At the r2SCAN, harmonic level, monoclinic ZrNb5C6 in C2/m, no. 12 shows a ratio of the frequencies just above and just below the lowest phonon gap in r2SCAN (1 for a gapless spectrum) of 1.9, a zero-point energy (r2SCAN) of 69.7 meV per atom and a lattice vibrational entropy (r2SCAN, T = 298 K) of 217 J/(mol K).
According to PBEsol+DMFT, tetragonal Ti3Fe2Al in P4/mmm, no. 123 has a Sommerfeld coefficient γ of 17.322 mJ/(mol K²).
At the r²SCAN level, tetragonal Ti4PdIn5 in P4/mmm, no. 123 shows an E_hull of 22 meV per atom, a cohesive energy of the solid of 3.80 eV atom⁻¹, a DOS(EF) of 0.54 per eV per atom, an unenhanced Sommerfeld coefficient γ of 12.8 mJ/(mol K²) and a theoretical density of 7.68 g cm⁻³.
At the r²SCAN level, hexagonal Hf (hafnium metal) in P63/mmc, no. 194 shows a vibrational contribution to the entropy at 50 K of 7.6 J/(mol K), a vibrational contribution to the entropy at 100 K of 20.2 J/(mol K), a vibrational contribution to the entropy at 200 K of 36.1 J/(mol K), a vibrational contribution to the entropy at 298 K of 45.8 J/(mol K), a vibrational contribution to the entropy at 600 K of 63.0 J/(mol K) and a vibrational contribution to the entropy at 1000 K of 75.7 J/(mol K). Experiment gives Hf (hexagonal, P63/mmc) a standard entropy of 10.41 cal/(mol K) (298 K).
According to PBEsol+DMFT, the (010) surface of orthorhombic Ta2NbAsP2 in Amm2, no. 38 (5.0 Å film) has a Sommerfeld coefficient γ of 8.100 mJ/(mol K²).
According to harmonic phonons in HSE06 (as a correction to r2SCAN's), orthorhombic zinc germanium dinitride (ZnGeN2) has a phonon entropy at 298 K calculated with the HSE06 hybrid functional of 66.4 J/(mol K), a CV (298 K, harmonic, HSE06) of 70.0 J/(mol K), a HSE06 ratio of the top to the bottom of the first phonon gap (1 if gapless) of 1.33, a HSE06 hybrid-functional frequency of the top Gamma-point mode excluding the LO shift of 806 cm-1, a frequency of the most unstable phonon mode in HSE06 (negative, or 0 if all modes are stable) of 0 cm-1 and a lowest zone-center optical phonon frequency (HSE06, imaginary shown as negative) of 134 cm-1. In experiments on it, the highest zone-centre phonon is 785.9 cm⁻¹ (single crystal, polarized micro-Raman).
At the a learned potential, harmonic, on a structure that the potential relaxed and DFT didn't level, orthorhombic TaW2B4 in Immm, no. 71 shows an ω_upper/ω_lower of the lowest phonon gap (MLIP, 1 if none) of 2.23, a MLIP zero-point energy E_ZPE of 75.1 meV per atom and a vibrational entropy at 298 K from a machine-learning potential of 129.5 J/(mol K).
At the r2SCAN+rVV10 level, orthorhombic ordered Ba1.5Ca0.5Sb in Immm, no. 71 shows an E_hull of 53 meV per atom, a cohesive energy of the solid of 3.50 eV atom⁻¹, a DOS(EF) of 0.37 per eV per atom, an unenhanced Sommerfeld coefficient γ of 2.61 mJ/(mol K²), a theoretical density of 4.78 g cm⁻³ and a formation enthalpy with spin-orbit coupling of -1.087 eV atom⁻¹.
According to r²SCAN, orthorhombic Nb6Mo5Al in Immm, no. 71 has an E_hull of 24 meV per atom, a cohesive energy of the solid of 6.02 eV atom⁻¹, a DOS(EF) of 0.57 per eV per atom, an unenhanced Sommerfeld coefficient γ of 16.0 mJ/(mol K²) and a theoretical density of 8.80 g cm⁻³.
According to PBEsol+DMFT, orthorhombic MoCoGe in Pnma, no. 62 (at 4 GPa) has a Sommerfeld coefficient γ of 7.299 mJ/(mol K²).
At the r2SCAN, harmonic, at constant volume level, orthorhombic Ba3CrO6 in Cmc21, no. 36 shows a r2SCAN harmonic phonon heat capacity at 298 K of 202 J/(mol K).
At the r²SCAN level, orthorhombic La4CoInBi in Cmcm, no. 63 shows an E_hull of 44 meV per atom, a cohesive energy of the solid of 4.16 eV atom⁻¹, a DOS(EF) of 0.65 per eV per atom, an unenhanced Sommerfeld coefficient γ of 10.71 mJ/(mol K²), a theoretical density of 6.92 g cm⁻³ and a formation enthalpy with spin-orbit coupling of -0.566 eV atom⁻¹.
According to r²SCAN, LaFe4Si in Cmmm has an E_hull of 144 meV per atom, a cohesive energy of the solid of 4.67 eV atom⁻¹, a DOS(EF) of 0.57 per eV per atom, an unenhanced Sommerfeld coefficient γ of 8.10 mJ/(mol K²) and a theoretical density of 6.95 g cm⁻³.
At the PBEsol+DMFT level, LiMgLa2Ru2Si4 in C222 (-1.5% biaxial strain in the (001) plane) shows a Sommerfeld coefficient γ of 17.93 mJ/(mol K²).
At the PBEsol level, tetragonal CaYS2 in P4/mmm, no. 123 shows a frequency of the lowest Γ-point optical mode (negative values denote imaginary frequencies) of 121.4 cm-1, a coefficient of linear expansion at 300 K averaged over the three principal axes of 11.78 ppm/K, a CTE perpendicular to c at 300 K of 11.99 ppm/K, a CTE ∥ c at 300 K of 11.35 ppm/K, a Grüneisen γ(300 K) of 1.613 and a Cp (300 K) of 93.52 J/(mol K).
At the r2SCAN+rVV10 level, monoclinic YCu2ScTe4 in P2/m, no. 10 shows a CV at 50 K of 88.8 J/(mol K), a CV at 100 K of 152.8 J/(mol K), a CV at 200 K of 185.6 J/(mol K), a CV at 298 K of 192.8 J/(mol K), a CV at 600 K of 197.6 J/(mol K) and a CV at 1000 K of 199.2 J/(mol K).
According to PBEsol+DMFT, orthorhombic FeCoSi in Pnma, no. 62 has a Sommerfeld coefficient γ of 38.73 mJ/(mol K²).
According to r²SCAN, DyAu3Al7 in R-3c (remark: 4f levels left out) has an E_hull of 0.0 meV per atom, a DOS(EF) of 0.18 per eV per atom, an unenhanced Sommerfeld coefficient γ of 4.6 mJ/(mol K²), a theoretical density of 7.99 g cm⁻³ and a formation enthalpy with spin-orbit coupling of -0.567 eV atom⁻¹.
According to r²SCAN, cubic BaCaZnIn in F-43m, no. 216 has an E_hull of 97 meV per atom, a cohesive energy of the solid of 2.34 eV atom⁻¹, a DOS(EF) of 0.77 per eV per atom, an unenhanced Sommerfeld coefficient γ of 7.28 mJ/(mol K²) and a theoretical density of 4.66 g cm⁻³.
At the PBEsol+DMFT level, CsCl-type cobalt monosilicide (CoSi) (+1% uniaxial strain along [001], other dimensions held) shows a Sommerfeld coefficient γ of 6.736 mJ/(mol K²). Experiment gives unstrained CoSi (P213) a Sommerfeld coefficient of 1.3 mJ/(mol K²).
According to r²SCAN, orthorhombic Sc3Rh in Pnma, no. 62 has an E_hull of 9 meV per atom, a cohesive energy of the solid of 4.94 eV atom⁻¹, a DOS(EF) of 0.81 per eV per atom, an unenhanced Sommerfeld coefficient γ of 7.60 mJ/(mol K²) and a theoretical density of 4.63 g cm⁻³.
According to r2SCAN, harmonic, at constant volume, Ti3O3N2 in Cmcm has a r2SCAN harmonic phonon heat capacity at 298 K of 143.2 J/(mol K).
According to r2SCAN+rVV10, monoclinic Rb2Mn2US6 in C2/m, no. 12 has an E_hull of 30 meV per atom, a cohesive energy of the solid of 4.36 eV atom⁻¹, a DOS(EF) of 0.15 per eV per atom, an unenhanced Sommerfeld coefficient γ of 4.0 mJ/(mol K²), a theoretical density of 4.20 g cm⁻³ and a formation enthalpy with spin-orbit coupling of -1.368 eV atom⁻¹.
According to r²SCAN, tetragonal MoPd6Ag in P4/mmm, no. 123 has an E_hull of 8 meV per atom, a cohesive energy of the solid of 4.22 eV atom⁻¹, a DOS(EF) of 0.55 per eV per atom, an unenhanced Sommerfeld coefficient γ of 10.40 mJ/(mol K²) and a theoretical density of 11.55 g cm⁻³.
At the r²SCAN level, MgPd2Ga2 in C2/c shows an E_hull of 28 meV per atom, a cohesive energy of the solid of 3.71 eV atom⁻¹, a DOS(EF) of 0.24 per eV per atom, an unenhanced Sommerfeld coefficient γ of 2.85 mJ/(mol K²) and a theoretical density of 7.81 g cm⁻³.
At the r²SCAN level, Ba5Cu2Ga in I4/mcm shows an E_hull of 58 meV per atom, a cohesive energy of the solid of 2.69 eV atom⁻¹, a DOS(EF) of 0.81 per eV per atom, an unenhanced Sommerfeld coefficient γ of 15.28 mJ/(mol K²) and a theoretical density of 4.79 g cm⁻³.
At the r²SCAN level, tetragonal BaAu2Ge2 in P4/nmm, no. 129 shows an E_hull of 8 meV per atom, a cohesive energy of the solid of 3.85 eV atom⁻¹, a DOS(EF) of 0.41 per eV per atom, an unenhanced Sommerfeld coefficient γ of 4.85 mJ/(mol K²), a theoretical density of 9.88 g cm⁻³ and a formation enthalpy with spin-orbit coupling of -0.542 eV atom⁻¹.
At the r²SCAN level, orthorhombic Mn2Co2GaGe in Pmc21, no. 26 shows an E_hull of 72 meV per atom, a cohesive energy of the solid of 3.96 eV atom⁻¹, a DOS(EF) of 0.46 per eV per atom, an unenhanced Sommerfeld coefficient γ of 6.54 mJ/(mol K²) and a theoretical density of 8.07 g cm⁻³.
At the PBEsol+DMFT level, the (001) surface of orthorhombic Ti3Rh in Cmcm, no. 63 (4.4 Å film) shows a Sommerfeld coefficient γ of 18.232 mJ/(mol K²).
At the r2SCAN+rVV10 level, orthorhombic LaYTe6 in Amm2, no. 38 shows an E_hull of 7 meV per atom, a cohesive energy of the solid of 4.11 eV atom⁻¹, a DOS(EF) of 0.20 per eV per atom, an unenhanced Sommerfeld coefficient γ of 3.84 mJ/(mol K²), a theoretical density of 6.62 g cm⁻³ and a formation enthalpy with spin-orbit coupling of -1.155 eV atom⁻¹.
According to PBEsol+DMFT, trigonal Y3PdCd2 in P-3m1, no. 164 has a Sommerfeld coefficient γ of 8.454 mJ/(mol K²).
According to r²SCAN, hexagonal Ba2AuGe3 in P-6m2, no. 187 has an E_hull of 105 meV per atom, a cohesive energy of the solid of 3.82 eV atom⁻¹, a DOS(EF) of 0.78 per eV per atom, an unenhanced Sommerfeld coefficient γ of 11.04 mJ/(mol K²), a theoretical density of 6.72 g cm⁻³ and a formation enthalpy with spin-orbit coupling of -0.634 eV atom⁻¹.